Calculated properties

Pd7Ni3 [C2/m]
functional: r2SCAN meta-GGA
remark: doubtful
mean density of states in a window of roughly ±0.2 eV centred on E_F: 1.100 states/eV per atom
degree of spin polarisation around E_F: -69.95 %

BiGeSbO6 [P312], for T = 300 K
functional: r2SCAN meta-GGA
lattice thermal conductivity along the a axis within a single 100 nm grain: 5.2 W/(m·K)
lattice thermal conductivity along the b axis within a single 100 nm grain: 5.2 W/(m·K)
lattice thermal conductivity κ_L of an individual 100 nm crystallite along the c axis: 3.6 W/(m·K)

LiTl3Pa2Se6 [C2/m]
functional: r²SCAN+rVV10
atomic volume: 28.9 Å^3/atom

CaYPd4Si2P2 [P4mm], [110] axis strained uniaxially by +1%
functional: DFT (PBEsol)
atomic volume: 16.5 Å^3/atom

CdHf2TeO8 [Cmmm]
functional: r2SCAN meta-GGA
Te–O nearest-neighbor distance: 1.91 Å
Hf–O nearest-neighbor distance: 2.02 Å
Cd–O nearest-neighbor distance: 2.16 Å

BaAl2O4 [P6322], holes
functional: HSE06 + spin-orbit coupling
absolute Seebeck coefficient S(T = 300 K) at doping level N = 1e+18 cm⁻³: 782 μV K⁻¹
absolute Seebeck coefficient S(T = 300 K) at doping level N = 1e+19 cm⁻³: 584 μV K⁻¹
absolute Seebeck coefficient S(T = 300 K) at doping level N = 1e+20 cm⁻³: 386 μV K⁻¹
absolute Seebeck coefficient S(T = 300 K) at doping level N = 1e+21 cm⁻³: 189 μV K⁻¹

trigonal Te(10-10)/monoclinic Ba2Bi2O5(100) heterojunction
functional: r²SCAN+rVV10 with HSE06 band edges
valence band offset ΔE_v (positive if lower in Ba2Bi2O5): 1.89 eV
conduction band offset ΔE_c (positive if lower in Ba2Bi2O5): -0.43 eV

Li3Bi2NpSe6 [C2/m]
functional: r2SCAN meta-GGA
total magnetic moment per atom: 0.00 μ_B/atom

β-W(110) on top of trigonal SrSb2O6(10-11)
functional: r²SCAN+rVV10
remark: this method failed a lab check: work of separation
ideal work of separation: 3.89 J/m2

Sr2Rh5B2 [R-3m]
functional: r2SCAN meta-GGA
Rh–B nearest-neighbor distance: 2.09 Å
minimum Rh–Rh interatomic distance: 2.72 Å
minimum Sr–Sr interatomic distance: 3.10 Å

melilite-type Ba2CoSi2O7, (001) facet, terminated by 2 Ba, with 2 O beneath
functional: r²SCAN+U
average surface stress (f_xx + f_yy)/2 (positive in tension): -0.5 N/m

La2Mo2O7 [I41/a]
functional: r²SCAN+U
spin splitting between the valence band edges: 2.18 eV
E_CBM(opposite spin) − E_CBM: 1.34 eV

Mg4(CN2)N2 [Pnma], (210) facet, Mg-terminated, with 2 N beneath, from the bulk band edges
functional: HSE06 hybrid DFT
surface electron affinity χ: 1.43 eV

Rb2GdLuO4 [P2/m]
functional: PBEsol ΔSCF, scaled to measurement
estimated lowest 4f→5d absorption energy of Ce³⁺: 2.27 eV

Y5Zr3N8 [R-3m]
functional: Meep, on r²SCAN
dense-line contrast of the mask: 99.8 %
mask-induced best-focus difference between two pitches: 12.5 nm

TiRh2Al8 [Immm]
functional: r2SCAN meta-GGA
density of states at the Fermi level: 0.28 per eV per atom